With PBEsol, we obtain for Re2RuOs2 (Ama2) a volume per atom of 14.0 Å^3/atom. With phonons alone in r2SCAN, at 300 K, we obtain for NbTiB2 (No. 38) a r2SCAN electron mean free path at room temperature of 8.8 nm. Calculations on BaCdAu2C6N6 (No. 1) with PBEsol yield a ΔHf of 0.16 eV/atom. With PET-OMat-S (machine-learned potential), we obtain for Pt2Mo5Nb (No. 115) an elastic tensor component C44 of 52.14 GPa, a Poisson's ratio (Voigt–Reuss–Hill average) of 0.357, a longitudinal sound speed in the polycrystalline material of 5.211 km s⁻¹, a S-wave velocity of the polycrystalline material of 2.454 km s⁻¹ and an elastic-constant Debye temperature TD of 326.4 K. With PBEsol, we obtain for ordered In0.75Ga0.25As (No. 115) (on the lattice of In3GaP4) a theoretical minimum direct energy gap of 0.280 eV. In the lab, unstrained In0.75Ga0.25As (alloy, F-43m) shows a band gap of 0.57 eV (12 K, band-to-band photoluminescence peak). With r2SCAN, we obtain for L12 GaPt3 a density of 18.23 g/cc, a decomposition energy (negative if stable) of 21 meV/atom, an energy of cohesion of 5.43 eV/atom and a DOS(EF) of 0.68 per eV per atom. With r2SCAN, we obtain for WC-type niobium mononitride a density of 8.17 g/cc, a decomposition energy (negative if stable) of 6 meV/atom, an energy of cohesion of 6.93 eV/atom and a DOS(EF) of 0.08 per eV per atom. Experimentally, NbN (NaCl type, Fm-3m) has a cohesive energy of 7.49 eV per atom. Experimentally, NbN (fcc, Fm-3m) has a density of 8.4 g/cm³ (298 K). Calculations on lithium calcium germanate (No. 121) with r2SCAN yield a low-frequency dielectric constant of 9.5. With vdW-DF-cx, we obtain for Pd4SbTe7 (No. 156) a density of 8.28 g/cc, a decomposition energy (negative if stable) of 11 meV/atom and a DOS(EF) of 0.34 per eV per atom. Calculations on PtCo2Mn (No. 139) with r2SCAN yield a volume per atom of 13.1 Å^3/atom. With r2SCAN+rVV10, we obtain for NaRhI4 (P2/c) a volume per atom of 33.1 Å^3/atom. With r2SCAN, we obtain for rock-salt lanthanum monosulfide (No. 225) a shear modulus of 41 GPa and a Young modulus of 107 GPa. Calculations on NbCr4N5 (No. 187) with r2SCAN yield a maximum magnetic moment on an individual atom of 2.24 Bohr magnetons and a saturation magnetisation μ_0M_s of 0.00 T. With r2SCAN with independent particles and HSE06's gap, at 589 nm, we obtain for LiGeCl3 (No. 148) (gap: HSE06, wavelength: 589, thickness: 500) a refractive index at 589 nm (for photon energies below the direct gap) of 1.84 and a double refraction at 589 nm (if that is longer than the direct-gap wavelength) of 0.029. With PET-OMAD-S (machine-learned potential), we obtain for ZnSnSb2 (I-42d) (remark: without LO-TO splitting) a highest-frequency Γ mode without LO–TO splitting of 203 1/cm. Calculations on Sn2BaSb2 (No. 164) with r2SCAN+rVV10 yield a ΔHf of -0.48 eV/atom. Calculations on half-Heusler SnIrMn with r2SCAN yield a density of 10.52 g/cc, a decomposition energy (negative if stable) of 24 meV/atom, an energy of cohesion of 4.87 eV/atom and a DOS(EF) of 0.42 per eV per atom. With PBE, we obtain for Ni4ZrP2 (No. 136) a volume per atom of 12.3 Å^3/atom. Calculations on TiRhCoAl (P4mm) with PBEsol yield an elastic tensor component C13 of 152.5 GPa, an elastic tensor component C33 of 317.8 GPa, an elastic tensor component C44 of 89.28 GPa, a polarization-averaged intraband plasma energy of 3.289 eV, an intraband plasma energy for polarisation parallel to the basal plane of 3.725 eV and a directionally averaged resistivity–mean free path product of 14.60 10⁻¹⁶ Ω m². Calculations on ZnHg2Se3 (No. 156) with LDA yield a ΔHf of -0.34 eV/atom. With WC, we obtain for Li (Im-3m) (-1.5% biaxial strain in the (001) plane) a volume per atom of 20.1 Å^3/atom. Experiment gives unstrained Li (Im-3m) a volume of 21.63 Å³/atom (293 K, diffraction). With r2SCAN, we obtain for TaSn2CrO6 (No. 146) a ΔHf of -2.24 eV/atom. With r2SCAN, we obtain for Pt7Pd3Mn6 (No. 221) a density of 14.06 g/cc, a decomposition energy (negative if stable) of 64 meV/atom, an energy of cohesion of 5.00 eV/atom and a DOS(EF) of 0.40 per eV per atom. With LDA, we obtain for a two-dimensional (2D) nanosheet of PtSnS4 (No. 12) (2 layers) a cleavage energy of 0.25 J/m2.